Calculated properties

Crystal & Space group & Case & Functional & Result & experiment \\
\hline
HfNbC2 & P-6m2 & - & PET-OMAD-S (machine-learned potential) & lowest zone-centre optic mode frequency (negative when imaginary) 122.8 1/cm & - \\
AgAl$_{2}$Ti & P4/mmm & - & PW91 & lowest zone-centre optic mode frequency (negative when imaginary) 145.8 1/cm & - \\
layered α-AlLiO$_{2}$ & - & - & DFT-PBEsol & lowest zone-centre optic mode frequency (negative when imaginary) 256.6 1/cm; isotropic average of the lattice thermal conductivity tensor at 300 K 24.19 W/m-K; lattice contribution to the thermal conductivity normal to the c axis at 300 K 31.24 W/m-K; lattice contribution to the c-axis thermal conductivity at 300 K 10.09 W/m-K; average κ$_{L}$ at 300 K (isotopically pure) 25.20 W/m-K & AlLiO2 (P41212): thermal conductivity 13.5 W/(m K) (300 K, experimental value quoted from Ortiz et al.) \\
ordered Si$_{0.5}$Ge$_{0.5}$O$_{2}$ & Cmmm & - & DFT-PBEsol & lowest zone-centre optic mode frequency (negative when imaginary) 181.5 1/cm; isotropic average of the lattice thermal conductivity tensor at 300 K 49.73 W/m-K; average κ$_{L}$ at 300 K (isotopically pure) 52.16 W/m-K & - \\
O$_{2}$Zr & P4$_{2}$/nmc & uniaxial ε_[110] = +1%, ε$_{⊥}$ = 0 & PET-OMat-S (machine-learned potential) & lowest zone-centre optic mode frequency (negative when imaginary) 79.33 1/cm & - \\
CuInPt$_{2}$ & P4/mmm & lattice parameters set to Pt$_{2}$CuAl values & MACE-MPA-0 (machine-learned potential) & lowest zone-centre optic mode frequency (negative when imaginary) 99.83 1/cm & - \\
AgAl & I4$_{1}$/amd & - & DFT (LDA) & lowest zone-centre optic mode frequency (negative when imaginary) 104.7 1/cm & - \\
AlAs$_{2}$Ga$_{2}$N & I$\bar{4}$m2 & ε$_{biax}$ = +2% in the (001) plane & DFT-PBEsol & lowest zone-centre optic mode frequency (negative when imaginary) 73.07 1/cm; isotropic average of the lattice thermal conductivity tensor at 300 K 8.366 W/m-K; lattice contribution to the thermal conductivity normal to the c axis at 300 K 9.260 W/m-K; average κ$_{L}$ at 300 K (isotopically pure) 8.410 W/m-K & - \\